DFT results

formula	space group	system	method	result	expt.
C14H16O4Se	C2/c	-	r2SCAN+rVV10 shifted to the HSE06 gap	refractive index at 589 nm (along b) 1.68; refractive index at 589 nm (at 3° from a) 1.73; refractive index at 589 nm (nearly perpendicular to the ab plane) 2.05	-
BaAg2AlS4	I222	-	r2SCAN	wavelength (dip in reflectance) 550 nm; reflectance (dip in reflectance) 11 %	-
ordered In0.25Ga0.5Al0.25	Pmmm	-	r2SCAN	unscreened plasma energy of free electrons 9.66 eV; least unscreened plasma energy over polarisations 9.36 eV; lowest plasmon 13.19 eV; plasmonic quality −ε1/ε2 at 633 nm 2.1; sunlight absorbed by an opaque piece 11 %; daylight through a 10 nm film 11 %	-
alpha-V2Zn3O8	-	-	GW (G0W0@r2SCAN)	calculated band gap 4.71 eV	band gap 2.96 eV (powder, UV-vis absorption edge with integrating sphere)
HfPdBi2Se6	P21/c	-	r2SCAN+rVV10	density 7.53 g/cm³; energy above competing phases 84 meV/atom; cohesive energy 3.92 eV/atom	-
SbOF3	Imma	-	r2SCAN+rVV10 shifted to the HSE06 gap	onset of direct absorption at 1 per μm 4.75 eV; calculated onset above band gap 0.66 eV; onset of direct absorption at 10 per μm 5.83 eV; direct absorption at 589 nm 0.00 per μm; efficiency of an ideal solar cell 0.5 μm thick by direct absorption 0.0 %	-
CuInGeS4	I-4	-	r2SCAN	refractive indices for light polarised (across c) 2.575; refractive indices for light polarised (along c) 2.594	-
NbFeO4	I41md	-	r2SCAN+U	volume 11.2 Å³ per atom	NbFeO4 (P2/c): volume 10.82 Å³/atom (diffraction)
A15 V3Ge	-	(111) slab	r2SCAN	work function 3.99 eV	-
In2CuGa3O6	C2/m	-1.5% biaxial strain in the (001) plane	HSE06	density of states within about 0.4 eV of the Fermi level 0.164 states/eV per atom; energy relative to the unstrained cell 5.591 meV/atom; mean in-plane stress, positive in tension -5.006 GPa	-
Lu2SiO5	P21/c	electrons	HSE06 + SOC	Seebeck coefficient at 600 K (doping 1e+18 per cm³) -483 μV/K; Seebeck coefficient at 600 K (doping 1e+19 per cm³) -288 μV/K; Seebeck coefficient at 600 K (doping 1e+20 per cm³) -116 μV/K	-
Sr9Ni7O21	R-3c	-	r2SCAN+U	energy above hull 3 meV/atom; density 5.49 g/cm³	-